DFT results

## CsO4I in F-43m
SevenNet-l3i5 (machine-learned potential) results
remark: without LO-TO splitting
highest Γ-point phonon frequency: 813 1/cm

## V2IrC in R3m, +1% uniaxial strain along [11-20], other dimensions held
PET-OMat-S (machine-learned potential) results
remark: without LO-TO splitting
highest Γ-point phonon frequency: 722 1/cm

## ZnBeTe2 in Cm
r2SCAN+rVV10 results
remark: without LO-TO splitting
highest Γ-point phonon frequency: 467 1/cm

## MnTi2O6 in Pnnm
r2SCAN results
remark: without LO-TO splitting
highest Γ-point phonon frequency: 805 1/cm

## Cd4BeTe5 in I-4
r2SCAN+rVV10 results
remark: without LO-TO splitting
highest Γ-point phonon frequency: 414 1/cm

## Mg5Se4Te in I4/mmm
MACE-MPA-0 (machine-learned potential) results
remark: without LO-TO splitting
highest Γ-point phonon frequency: 286 1/cm

## YBi2WO8 in Cmmm
r2SCAN results
remark: has imaginary modes; without LO-TO splitting
highest Γ-point phonon frequency: 775 1/cm

## La3Cu in Imm2
PET-OMat-S (machine-learned potential) results
remark: without LO-TO splitting
highest Γ-point phonon frequency: 112 1/cm

## NiInCr4S8 in F-43m
r2SCAN results
remark: without LO-TO splitting
highest Γ-point phonon frequency: 406 1/cm

## HfRh2Zn in I4/mmm, on the lattice of TaRh2Zn
HSE06 results
remark: without LO-TO splitting
highest Γ-point phonon frequency: 220 1/cm

## Sc6O in P-31m, at 2 GPa
MACE-MPA-0 (machine-learned potential) results
remark: without LO-TO splitting
highest Γ-point phonon frequency: 393 1/cm

## RbLiWO4 in I-4
PET-OMat-S (machine-learned potential) results
remark: without LO-TO splitting
highest Γ-point phonon frequency: 900 1/cm

## Sr2ScNbO6 in C2/m
r2SCAN results
remark: without LO-TO splitting
highest Γ-point phonon frequency: 819 1/cm

## SrPtTl6 in P4/mmm
MACE-MPA-0 (machine-learned potential) results
remark: doubtful: it relaxed to a cell whose proportions differ from the given one's by over 8%; without LO-TO splitting
highest Γ-point phonon frequency: 91 1/cm

## CuIn2AlO5 in P-6m2
r2SCAN results
remark: without LO-TO splitting
highest Γ-point phonon frequency: 749 1/cm

## RuCo8 in I4/mmm
PBEsol results
remark: without LO-TO splitting
highest Γ-point phonon frequency: 274 1/cm

## LiPbF3 in R3m
PET-MAD-S 1.6 (machine-learned potential) results
remark: without LO-TO splitting
highest Γ-point phonon frequency: 416 1/cm

## Hf2MnIr2NiAl2 in P-4m2
HSE06 results
remark: without LO-TO splitting
highest Γ-point phonon frequency: 333 1/cm

## hexagonal gadolinium(III) oxide in P-3m1, +3.38% shear strain between [1-100] and [0001]
rigid-ion Morse (force field) results
remark: without LO-TO splitting
highest Γ-point phonon frequency: 504 1/cm
experimental value: unstrained Gd2O3 (Ia-3): highest zone-centre phonon 569 cm⁻¹ (powder, Raman)

## CdHgO2 in R-3m
r2SCAN results
remark: without LO-TO splitting
highest Γ-point phonon frequency: 651 1/cm

## Ni3Sn4 in C2/m
PET-OMat-S (machine-learned potential) results
remark: without LO-TO splitting
highest Γ-point phonon frequency: 237 1/cm

## CdBe2S2Se in Imm2, -0.8% uniaxial strain along [100]
PBEsol results
remark: without LO-TO splitting
highest Γ-point phonon frequency: 563 1/cm

## LiSrTa2O6(OH) in Ama2
r2SCAN results
remark: has imaginary modes; without LO-TO splitting
highest Γ-point phonon frequency: 3676 1/cm
experimental value: highest zone-centre phonon 3495 cm⁻¹ (powder, Raman spectroscopy)

## GaAlB2P4 in Amm2, -3% biaxial strain in the (001) plane, other dimensions held
PET-MAD-S 1.6 (machine-learned potential) results
remark: without LO-TO splitting
highest Γ-point phonon frequency: 729 1/cm